DFT results

Experimentally, GaN (P63mc) has a band gap of 3.4 eV (2H). With PBE0, we obtain for wurtzite gallium(III) nitride in P63mc a theoretical direct gap Eg,dir of 3.928 eV.

With PBE+D3, we obtain for Na2 O1 Te1 in P31m (remark: doubtful: the gap is so narrow that the bands may be crossed or inverted) a theoretical direct gap Eg,dir of 0.864 eV.

Calculations on Al1 In1 S4 Zn1(11-20) in R3m (4.0 Å thick layer) with HSE yield a theoretical direct gap Eg,dir of 2.701 eV.

Calculations on β-quartz beryllium fluoride with GGA-PBEsol yield a theoretical direct gap Eg,dir of 8.198 eV.

In the lab, CdS (F-43m) shows a band gap of 2.41 eV (cubic). With HSE, we obtain for zinc blende cadmium sulphide in F-43m a theoretical direct gap Eg,dir of 2.191 eV.

Calculations on ScInN2 in P4/mmm (+1.2% shear strain between [001] and [110]) with GW (G0W0 from PBE) yield a theoretical direct gap Eg,dir of 1.479 eV.

Experiment gives BN (hexagonal (layered), P63/mmc) a smallest direct gap of 6.42 eV (film, 300 K, photocurrent excitation spectroscopy). With PBE0@PBE, we obtain for BN in P-6m2 a theoretical direct gap Eg,dir of 6.528 eV.

With r2SCAN+rVV10, we obtain for a freestanding sheet of Bi1 Sb1 Se1 Te2 in R3m (2 layers thick) a theoretical direct gap Eg,dir of 0.611 eV.

With GW (G0W0 from PBE), we obtain for antifluorite potassium telluride (at 3 GPa) a theoretical direct gap Eg,dir of 4.238 eV.

With GGA-PBEsol, we obtain for Al2 Ga1 N4 Sc1 in P4mm (uniaxially strained by +2% along [001], zero transverse strain) a theoretical direct gap Eg,dir of 0.707 eV.

With PBEsol0, we obtain for α-germanium monotelluride in R3m (uniaxially strained by -3% along [1-100], zero transverse strain) a theoretical direct gap Eg,dir of 1.511 eV.

With HSE06@PBE, we obtain for ordered Cd0.5Mg0.5Te in R3m a theoretical direct gap Eg,dir of 2.100 eV.

Calculations on Al2 Ga1 In1 O6 in Cm (+1% biaxial strain parallel to (001)) with HSE06@PBE yield a theoretical direct gap Eg,dir of 3.778 eV.

In the lab, CdF2 (Fm-3m) shows a smallest direct gap of 8.7 eV. Calculations on fluorite cadmium(II) fluoride with GGA-PBE yield a theoretical direct gap Eg,dir of 3.583 eV.

In experiments on AlP (F-43m), the smallest direct gap is 3.6 eV (298 K, at zone centre). Calculations on wurtzite AlP in P63mc with PBE0@PBE yield a theoretical direct gap Eg,dir of 3.884 eV.

Calculations on Al1 B1 N2 in Pm ([010], [100] shear strain component = +1.8%) with GW (G0W0 from PBE) yield a theoretical direct gap Eg,dir of 4.572 eV.

Measurements on SnS2 (P-3m1) find a smallest direct gap of 2.88 eV (CdI2 type, single crystal, forbidden direct transitions, optical absorption). Calculations on 2H-tin(IV) sulfide with GW (G0W0 from PBE) yield a theoretical direct gap Eg,dir of 2.425 eV.

Calculations on ordered Hf0.5Ti0.5O2 in Pmmm (+2% biaxial (001) strain at constant perpendicular cell length) with GGA-PBEsol yield a theoretical direct gap Eg,dir of 1.859 eV.

Experiment gives unstrained BaTiO3 (tetragonal, P4mm) a smallest direct gap of 3.05 eV (single crystal, 298 K, from k^2 extrapolation, optical absorption edge). Calculations on rhombohedral BaTiO3 in R3m (-1.5% uniaxial strain along [0001]) with GGA-PBEsol yield a theoretical direct gap Eg,dir of 2.390 eV.

Calculations on Ge1 Pt1 Zr1 in F-43m (+2% biaxial (111) strain at constant perpendicular cell length) with GW (G0W0 from PBE) yield a theoretical direct gap Eg,dir of 2.019 eV.

Measurements on CdTe (cubic, F-43m) at ambient pressure find a band gap of 1.44 eV (direct). Calculations on sphalerite-type cadmium telluride (at 2 GPa) with GGA-PBE yield a theoretical direct gap Eg,dir of 0.760 eV.

With HSE06@PBE, we obtain for Al1 As3 Ga2 in Cm ([100] axis strained uniaxially by -1.5%) a theoretical direct gap Eg,dir of 1.137 eV.

With GW (G0W0 from PBE), we obtain for lithium bismuthide (Li3Bi) in Fm-3m (at the lattice parameters of Li3Sb) a theoretical direct gap Eg,dir of 2.183 eV.

When bulk Si3N4 (cubic spinel, Fd-3m) is measured, the band gap is 4.8 eV (powder, soft X-ray absorption and emission spectroscopy). With LDA, we obtain for beta-silicon nitride(0001) in P63/m (7.2 Å thick layer) a theoretical direct gap Eg,dir of 1.912 eV.